1. Sn2TiSe6 (space group P-31m, No. 162): rev-vdW-DF2 V/N 24.8 A^3/atom
2. brookite (titanium dioxide): GFN1-xTB (tight binding) V/N 9.6 A^3/atom; vs experimental value: volume = 10.72 Å³/atom (diffraction)
3. C10H10Cl2N2O (space group P-1, No. 2): r2SCAN+rVV10 V/N 10.7 A^3/atom
4. BaCuSb2 (space group P4/nmm): r2SCAN+rVV10 V/N 28.6 A^3/atom
5. Ba2CoPaO6 (space group Fm-3m, No. 225): r2SCAN+U V/N 14.0 A^3/atom
6. Al3Se3S (space group R-3m, No. 166): TM V/N 20.2 A^3/atom
7. Cr0.75Ta0.25B2 (space group P6/mmm, No. 191), random solid solution: r2SCAN meta-GGA V/N 8.2 A^3/atom
8. K2PtIn2O6 (space group C2/m, No. 12): r2SCAN meta-GGA V/N 15.1 A^3/atom
9. rhombohedral barium bismuthate (space group R-3, No. 148): r2SCAN meta-GGA V/N 16.6 A^3/atom; vs experimental value: volume = 16.58 Å³/atom (diffraction)
10. Pt2SnGeSe2 (space group P2_1, No. 4), -4.5% biaxial strain parallel to (001): DFT (PBEsol) V/N 18.3 A^3/atom
11. MnPd3 (space group P6_3/mmc, No. 194): HSE06 hybrid DFT V/N 15.2 A^3/atom; vs experimental value: MnPd3 (I4/mmm): volume = 14.83 Å³/atom (diffraction)
12. Ge2O (space group P-3m1, No. 164): DFT (PBEsol) (remark: doubtful: it relaxed to a cell whose proportions differ from the given one's by over 8%) V/N 14.1 A^3/atom
13. C8H4MnO4 (space group P2/c, No. 13): r2SCAN+rVV10 V/N 10.2 A^3/atom; vs experimental value: volume = 10.66 Å³/atom (296 K, diffraction)
14. AgIn (space group Pnma, No. 62): HSE06 hybrid DFT V/N 21.2 A^3/atom
15. CaMgSnF6 (space group P312, No. 149): r2SCAN meta-GGA V/N 15.0 A^3/atom
16. NH4Gd(C2O4)2·H2O (space group P2/c, No. 13): r2SCAN+rVV10 V/N 10.4 A^3/atom